| Formula | Space group | System | Functional | Remark | Result | observed |
|---|---|---|---|---|---|---|
| Pd2Sc5 | Ibam | - | DFT-r2SCAN | - | mean atoms-in-molecules (AIM) basin volume for Sc 13.8 Å3; mean atoms-in-molecules (AIM) basin volume for Pd 38.8 Å3 | - |
| Al2GaPd4La | R-3m | - | DFT-r2SCAN | - | bare plasma frequency ω_pl 4.87 eV; Fermi-surface rms average of v_F 5.98 ×10⁵ m/s; product of electrical resistivity ρ and carrier mean free path λ 13.8 ×10⁻¹⁶ Ω m²; lowest plasma frequency ω_p 3.57 eV; maximum plasma frequency 5.41 eV; resistivity × MFP along the best axis 11.2 ×10⁻¹⁶ Ω m² | - |
| P63/mmc AgCoO2(10-12) on I-42d CuInSe2(101) | - | - | r²SCAN+rVV10 | - | work of separation 1.22 J/m^2; shortest nearest-neighbor distance across the interface 1.84 Å; interface dipole Δ 0.302 eV | - |
| wolframite-type MoMgO4 | - | - | DFT-r2SCAN | - | pressure dependence ∂ν_i/∂P of the highest-frequency vibration 4.1 cm-1/GPa; Gruneisen parameter of the highest phonon mode 0.64; minimum mode Grüneisen parameter for frequencies at or above 50 cm-1 -0.21; K 141 GPa | - |
| Y2VIr4Si3 | P-4m2 | - | DFT-r2SCAN | - | μ_Y 0.05 μ_B; μ_V 0.85 μ_B | - |
| In3Ni2Sr3 | Cmcm | - | DFT-r2SCAN | - | electronic density of states at the Fermi level N(E_F) 0.52 per eV per atom | - |
| HgCl2 | Pnma | biaxially strained by +3% in the (100) plane | HSE06+D3 | - | atomic volume 30.7 Å³/atom | unstrained HgCl2 (Pnma): volume 27.37 Å³/atom (diffraction) |
| HgTe | P3221 | - | r²SCAN+rVV10 | - | energy above the ground-state hull 9 meV atom⁻¹; cohesive energy (E_coh) 1.78 eV atom⁻¹; volumetric mass density 8.84 g/cm3; spin-orbit-corrected formation energy per atom -0.161 eV atom⁻¹ | HgTe (F-43m): cohesive energy 1.64 eV per atom, formation enthalpy -7.6 kcal/mol (298 K); HgTe (zincblende, F-43m): density 8.076 g/cm³ (300 K) |
| TmLuS2Br2 | Pmm2 | - | r²SCAN+rVV10 | - | m*_e (∥ layers) 0.61 m₀; DOS effective mass m_d* of the conduction band 0.80 m₀; 300 K effective density of conduction-band states N_C 1.8e+19 cm^-3; E_CB2 − E_CB1 0.55 eV; effective mass of a hole (m*_h) 0.71 m₀; effective mass of holes within the layers 0.50 m₀ | - |
| Hf3AuN2 | P63/mmc | - | DFT-r2SCAN | - | EFG tensor eigenvalue V_zz for N -0.40 ×10²¹ V/m²; nitrogen electric field gradient (EFG) asymmetry parameter 0.00; abs(C_Q) for N 0.197 MHz; highest ν_NQR(N) 0.148 MHz | - |
| Sr2OPo | P4/nmm | +3% shear strain between [001] and [110] | DFT-HSE06 | - | calculated minimum direct band gap 2.613 eV | - |
| CrFeY2O6 | P21/c | - | DFT-HSE06 | - | electronic contribution to the dielectric constant 4.81; refractive index (RI) 2.19; birefringence 0.047; below-bandgap Fresnel reflectance 0.140; electronic polarisability 14.9 Å³ per formula unit | - |
| SrGeN2 | P21/c | - | DFT-r2SCAN | - | ⟨q_Bader⟩(Sr) 1.54 e; ⟨q_Bader⟩(Ge) 1.95 e; ⟨q_Bader⟩(N) -1.75 e | - |
| LuOBr | R-3m | - | r²SCAN+rVV10 | - | Lu 5d PDOS per atom integrated over occupied states 1.3; lutetium 5d band centre (filled states only, valence band top at zero) -2.83 eV; Lu 4f PDOS per atom integrated over occupied states 14; lutetium 4f band centre (filled states only, valence band top at zero) -2.53 eV; O 2p PDOS per atom integrated over occupied states 4.9; oxygen 2p band centre (filled states only, valence band top at zero) -2.74 eV | - |
| low-temperature monoclinic BiPO4 | - | temperature: 300 K | DFT-r2SCAN | - | κ_L 1.5 W/m-K; κ_lat without phonon-isotope scattering 1.5 W/m-K; κ_lat (grain size 100 nm) 1.3 W/m-K; lattice thermal diffusivity 0.63 mm²/s; ρc_v 2.31 MJ/(m³ K); anharmonic phonon linewidth as a percentage of phonon frequency (weighted by heat capacity) 4.3 | - |
| TiN (100)/SrGa4O7 (100) | - | - | r²SCAN+rVV10 | this method failed a lab check: work of separation | work of separation 2.07 J/m^2 | - |
| BeZnSe2 | Pm | - | DFT-r2SCAN | - | volumetric mass density 4.85 g/cm3; cohesive energy (E_coh) 3.44 eV atom⁻¹ | - |
| V2Ba2O7 | C2/m | holes | HSE06+SOC | - | Seebeck coefficient α for a doping density of 1e+18/cm³ at 600 K 779 μV/K; Seebeck coefficient α for a doping density of 1e+19/cm³ at 600 K 581 μV/K; Seebeck coefficient α for a doping density of 1e+20/cm³ at 600 K 383 μV/K; Seebeck coefficient α for a doping density of 1e+21/cm³ at 600 K 193 μV/K | - |
| Ag6BaSi2 | P4/mmm | - | DFT-r2SCAN | - | first-neighbor distance r(Si–Si) 2.47 Å; closest Ag–Si contact distance 2.64 Å; first-neighbor distance r(Ag–Ag) 2.85 Å; closest Ba–Ag contact distance 3.42 Å | - |
| FeAgZn4 | P4/mmm | - | DFT-r2SCAN | - | EFG tensor eigenvalue V_zz for Fe 5.79 ×10²¹ V/m²; iron electric field gradient (EFG) asymmetry parameter 0.00; EFG tensor eigenvalue V_zz for Ag 3.55 ×10²¹ V/m²; silver electric field gradient (EFG) asymmetry parameter 0.00 | - |
| AlCu2Nb | P4/mmm | - | PET-OMat-S (machine-learned potential) | - | K_0 147 GPa | - |
| C8H7NO2S | P21/c | - | r²SCAN+rVV10 shifted to the HSE06 gap | - | static refractive index n(0) 1.76; electronic contribution to the dielectric constant 3.11; index of refraction at 589 nm 1.81; long-wavelength refractive-index anisotropy 0.188; birefringence Δn at 589 nm 0.225; reciprocal dispersive power 22 | - |
| Pt2Ca2Ge (110) | C2/c | terminated by Ca over Pt | DFT-r2SCAN | - | surface formation energy 1.00 J/m^2 | - |
| CuNiScY | Amm2 | - | DFT-r2SCAN | - | volume-specific absorption cross-section σ_abs/V of a small sphere in H₂O (400–700 nm) 20 μm²/μm³; volume-specific absorption cross-section σ_abs/V of a small sphere in H₂O (700–1350 nm) 6.2 μm²/μm³ | - |